Simulation summary

Ga3Te2Se in C2/m, No. 12, atomically thin sheet, 1 layer | PBE+D3(BJ) | energy of cleavage: 0.3 J m⁻²
LuSeI in Pmmn, No. 59 | r²SCAN with spin-orbit coupling | r2SCAN valence-band split-off energy: 0.705 eV | r²SCAN spin-splitting energy ΔE at the VBM: 0.000 meV | Rashba parameter at the VBM (r2SCAN): 0.00 eV Å | conduction-band-edge spin splitting calculated with r²SCAN: 0.000 meV | α_R (CBM, r2SCAN): 0.00 eV Å
Mg3ZnO4 in Pm-3m, No. 221, -3% biaxial strain in the (001) plane | PBEsol+D3(BJ) | conduction-band effective mass: 0.29 mₑ
NaBC4O8 in P4/nbm, No. 125 | DFT (r2SCAN) | net magnetization: 0.0 Bohr magnetons per atom
BaPb4(PO4)3(OH) in P6_3, No. 173 | DFT (r2SCAN) | frequency of the most intense infrared-active mode: 975 1/cm | IR intensity of the strongest mode: 4673 km/mol per formula unit | total IR intensity per unit volume: 49.78 km/mol per Å³ | strongest IR peak intensity normalized to the sum of all IR intensities: 29 % | maximum zone-center phonon frequency without the nonanalytic correction: 3743 1/cm
LuCo2Al in Fm-3m, No. 225 | DFT-LDA | mean atomic volume: 13 Å³/atom
MnCoPtAl in R-3m, No. 166 | DFT (r2SCAN) | site magnetic moment (max.): 3.69 μ_B | spontaneous magnetization: 1.11 T | abs((N_↑ − N_↓)/(N_↑ + N_↓)) at E_F: 66 % | FM stabilisation energy against the most favourable competing order: 87 meV per magnetic atom
NiSi3P4 in Pmn2_1, No. 31 | DFT (PBE) | mean atomic volume: 18 Å³/atom [measured: NiSi3P4 (I-42m): volume 17.22 Å³/atom (diffraction)]
W2S3Se in Cm, sheet, 2 layers | PET-OMat-S+D3(BJ) (machine-learned potential) | energy of cleavage: 0.5 J m⁻²
NaLi3N in R3m | r²SCAN+rVV10 | density: 1.19 g/cm^3 | energy relative to competing phases: 105 meV per atom | cohesive energy of the solid: 2.42 eV/atom | total density of states (TDOS) at E_F: 0.14 per eV per atom
barite-type BaSeO4 | hybrid DFT (HSE06) | mean atomic volume: 16 Å³/atom [measured: volume 15.65 Å³/atom (diffraction)]
ZrNbS6 in Pm | DFT (r2SCAN) | density: 3.78 g/cm^3 | energy relative to competing phases: 44 meV per atom | cohesive energy of the solid: 4.87 eV/atom | total density of states (TDOS) at E_F: 0.25 per eV per atom